Calculated properties

- fluorite-type strontium dichloride: HSEsol unit cell dimension a 6.912 Å [measured: a = 6.99 Å (CaF2 type)]
- AgMoAsO6 [P-31c]: r²SCAN E above hull 99 meV atom⁻¹, cohesive energy per atom 4.53 eV/atom, density 5.59 g/cm³
- barium calcium tungsten oxide (Ba2CaWO6) [I4/m], Ca_{Ba}: DD-RSH-CAM (remark: further charges may be stable) (0/2+) CTL above the VBM 1.73 eV, (0/2+) CTL below the CBM 3.85 eV
- cubic caesium lithium molybdate: r²SCAN + SOC VB spin splitting 0.00 meV, conduction-band spin splitting 0.00 meV, conduction-band spin-splitting coefficient α 0.08 eV Å
- PbAl2Cl8 [C2/c]: r²SCAN+rVV10 ΔEf -1.73 eV/atom
- CaRhZn2 [R3m]: PET-MAD-S 1.6 (machine-learned potential) C44 15.48 GPa, Poisson's ratio νH in the Hill approximation 0.305, polycrystalline longitudinal sound velocity 4.245 km/s, shear sound speed (polycrystalline) 2.246 km/s, Debye temperature derived from elastic moduli 274.6 K
- YMg2Zn10 [Fmmm]: r²SCAN density of states at the Fermi level 0.22 per eV per atom
- MnCoIrGa [F-43m]: r²SCAN + SOC Ir orbital moment for magnetization along [110] 0.000 μB, Ga orbital moment for magnetization along [110] -0.002 μB
- Sr3TiTa2O9 [C2/m]: r²SCAN+U DOS at the Fermi level (SOC included) 0.14 per eV per atom
- RaCoCl4 [I41/amd]: r²SCAN+U+rVV10 me* in the ab plane 24 m_e
- lanthanum zirconium oxide (La2Zr2O7) [Cmc21]: r²SCAN ΔEf -3.73 eV/atom [measured: La2Zr2O7 (Fd-3m): formation enthalpy -4102 kJ/mol (powder, 298 K, high-temperature oxide melt drop solution calorimetry)]
- BaPdTe [I41md], electrons: HSE06 + SOC Seebeck coefficient at 900 K and a carrier concentration of 1e+18 cm⁻³ -342 μV/K, Seebeck coefficient at 900 K and a carrier concentration of 1e+19 cm⁻³ -584 μV/K, Seebeck coefficient at 900 K and a carrier concentration of 1e+20 cm⁻³ -394 μV/K, Seebeck coefficient at 900 K and a carrier concentration of 1e+21 cm⁻³ -196 μV/K